An Al_Ge center in γ-Sr2GeSe4 was studied in DFT-HSE06 (remark: further charges may be stable), where its transition level (−/+) above Ev equals 0.49 eV and its transition level (−/+) below Ec equals 2.21 eV. Fr2HgF6 (Fm-3m) was studied in DFT-r2SCAN, where its Hg 5d orbital occupancy per atom equals 9.3, its normalized first moment of the occupied Hg 5d projected density of states about the VBM equals -5.60 eV, its F 2p orbital occupancy per atom equals 5.6 and its normalized first moment of the occupied F 2p projected density of states about the VBM equals -1.74 eV. Within r2SCAN + spin-orbit coupling, electron transport in tetragonal silicon disulfide is found to have a thermoelectric power at 300 K and a carrier density of 1e+18 cm⁻³ of -419 μV K⁻¹, a thermoelectric power at 300 K and a carrier density of 1e+19 cm⁻³ of -230 μV K⁻¹, a thermoelectric power at 300 K and a carrier density of 1e+20 cm⁻³ of -112 μV K⁻¹ and a thermoelectric power at 300 K and a carrier density of 1e+21 cm⁻³ of -49 μV K⁻¹. Sc3Ni8Sn (No. 160) was studied in DFT-r2SCAN, where its shear modulus equals 63.8 GPa, its elastic modulus equals 169 GPa, its Poisson ratio equals 0.32, its crystallographic density Dx equals 7.48 g/cm³, its bulk modulus equals 159 GPa and its universal elastic anisotropy index equals 0.34. The (10-10) facet of ZrNi2Si (No. 194) (3.4 Å film) was studied in MACE-MPA-0 (machine-learned potential), where its surface energy per unit area equals 2.67 J/m². Sr2LaGa4 (No. 71) was studied in DFT-r2SCAN, where its 11 component of the elastic stiffness tensor in Voigt notation equals 110 GPa, its 12 component of the elastic stiffness tensor in Voigt notation equals 18.7 GPa, its 13 component of the elastic stiffness tensor in Voigt notation equals 22.0 GPa, its 22 component of the elastic stiffness tensor in Voigt notation equals 68.1 GPa, its 23 component of the elastic stiffness tensor in Voigt notation equals 31.7 GPa and its 33 component of the elastic stiffness tensor in Voigt notation equals 60.1 GPa. Within r2SCAN+rVV10, Pd3P2S8 (P-3m1) is found to have a shear modulus of 10.7 GPa, an elastic modulus of 27.1 GPa, a Poisson ratio of 0.26, a crystallographic density Dx of 3.57 g/cm³, a bulk modulus of 18.8 GPa and a universal elastic anisotropy index of 0.62. In experiments on it, the bulk modulus is 17 GPa (powder, synchrotron XRD in a diamond anvil cell). Within DFT-r2SCAN, CoBiS (No. 31) is found to have a computed energy gap of 0.00 eV. Within rVV10, InGaSSe (No. 6) is found to have a directionally averaged hole effective mass (harmonic mean) of 0.144 m0, a Voigt–Reuss–Hill shear modulus of 15.83 GPa, a polycrystalline Young's modulus (Hill) of 40.63 GPa and a ν_VRH of 0.284. Within r2SCAN+U+rVV10, CuFeICl3 (No. 1) is found to have a CBM effective mass of 10.00 m0. Within DFT-PBEsol, La2RuAlO6 (No. 148) is found to have a formation energy from the elements of -2.82 eV atom⁻¹. LaIr3Si7 (No. 167) was studied in DFT-r2SCAN, where its shear modulus equals 128 GPa, its elastic modulus equals 310 GPa, its Poisson ratio equals 0.21, its crystallographic density Dx equals 8.75 g/cm³, its bulk modulus equals 180 GPa and its universal elastic anisotropy index equals 0.02. Ba2Mg4AuGe3 (No. 115) was studied in DFT-r2SCAN, where its average QTAIM atomic volume of Ba equals 28.2 Å³, its average QTAIM atomic volume of Mg equals 7.5 Å³, its average QTAIM atomic volume of Au equals 34.3 Å³ and its average QTAIM atomic volume of Ge equals 42.9 Å³. Ca3MnI8 (No. 166) was studied in r2SCAN + spin-orbit coupling, where its magnetocrystalline anisotropy K equals 0.0059 MJ/m³ and its magnetic anisotropy energy (MAE) equals 0.017 meV per magnetic atom. Within DFT-r2SCAN, MnAl2 (No. 15) is found to have a formation energy from the elements of -0.23 eV atom⁻¹. Within DFT-r2SCAN, TaWMoP3 (No. 187) is found to have a density of states within about 0.4 eV of the Fermi energy of 0.411 states/eV per atom.